We ran Boltzmann equation in the hybrid HSE06 on Mo2O3 (R-3c) (temperature: 300) (remark: without scattering by electrons) and found that its mean phonon thermal conductivity at 300 K from Boltzmann transport with the HSE06 hybrid functional is 48.31 W m⁻¹ K⁻¹, its smallest principal value of the HSE06 BTE lattice thermal conductivity tensor at 300 K is 42.82 W m⁻¹ K⁻¹ and its lattice thermal conductivity anisotropy ratio κ_max/κ_min at 300 K (BTE, HSE06) is 1.38.

We ran Boltzmann equation in the hybrid HSE06 on monoclinic wolframite ScNbO4 (temperature: 300) and found that its mean phonon thermal conductivity at 300 K from Boltzmann transport with the HSE06 hybrid functional is 8.50 W m⁻¹ K⁻¹, its smallest principal value of the HSE06 BTE lattice thermal conductivity tensor at 300 K is 5.90 W m⁻¹ K⁻¹, its lattice thermal conductivity anisotropy ratio κ_max/κ_min at 300 K (BTE, HSE06) is 1.83, its avg. phonon linewidth/frequency (300 K, BTE, HSE06) is 1.80 % and its proportion of lattice thermal conductivity due to interband phonon tunnelling at 300 K (Boltzmann transport, HSE06) is 6.00 %.

When AlNbO4 (No. 109) (temperature: 300) is calculated with Boltzmann equation in the hybrid HSE06, the mean phonon thermal conductivity at 300 K from Boltzmann transport with the HSE06 hybrid functional is 6.69 W m⁻¹ K⁻¹, the HSE06 lattice thermal conductivity along the least conductive direction at 300 K is 6.10 W m⁻¹ K⁻¹, the lattice thermal conductivity anisotropy ratio κ_max/κ_min at 300 K (BTE, HSE06) is 1.15, the avg. phonon linewidth/frequency (300 K, BTE, HSE06) is 3.47 % and the proportion of lattice thermal conductivity due to interband phonon tunnelling at 300 K (Boltzmann transport, HSE06) is 10.66 %. When AlNbO4 (C2/m) is measured, the thermal conductivity is 2 W/(m K) (polycrystal, 90.6% dense, 298 K, laser flash with DSC heat capacity).

When Zn2Ga2O5 (No. 160) (temperature: 300) is calculated with Boltzmann equation in the hybrid HSE06, the mean phonon thermal conductivity at 300 K from Boltzmann transport with the HSE06 hybrid functional is 9.51 W m⁻¹ K⁻¹, the smallest principal value of the HSE06 BTE lattice thermal conductivity tensor at 300 K is 8.54 W m⁻¹ K⁻¹, the lattice thermal conductivity anisotropy ratio κ_max/κ_min at 300 K (BTE, HSE06) is 1.17, the avg. phonon linewidth/frequency (300 K, BTE, HSE06) is 3.42 % and the proportion of lattice thermal conductivity due to interband phonon tunnelling at 300 K (Boltzmann transport, HSE06) is 4.73 %.

We ran Boltzmann equation in the hybrid HSE06 on Li2Zn3Ge3O4N4 (No. 81) (temperature: 300) and found that its mean phonon thermal conductivity at 300 K from Boltzmann transport with the HSE06 hybrid functional is 21.11 W m⁻¹ K⁻¹, its smallest principal value of the HSE06 BTE lattice thermal conductivity tensor at 300 K is 7.87 W m⁻¹ K⁻¹, its lattice thermal conductivity anisotropy ratio κ_max/κ_min at 300 K (BTE, HSE06) is 3.52, its avg. phonon linewidth/frequency (300 K, BTE, HSE06) is 0.78 % and its proportion of lattice thermal conductivity due to interband phonon tunnelling at 300 K (Boltzmann transport, HSE06) is 1.00 %.

When CuPtO2 (No. 53) (temperature: 300) is calculated with Boltzmann equation in the hybrid HSE06 (remark: without scattering by spins), the mean phonon thermal conductivity at 300 K from Boltzmann transport with the HSE06 hybrid functional is 66.64 W m⁻¹ K⁻¹, the smallest principal value of the HSE06 BTE lattice thermal conductivity tensor at 300 K is 56.48 W m⁻¹ K⁻¹ and the lattice thermal conductivity anisotropy ratio κ_max/κ_min at 300 K (BTE, HSE06) is 1.28.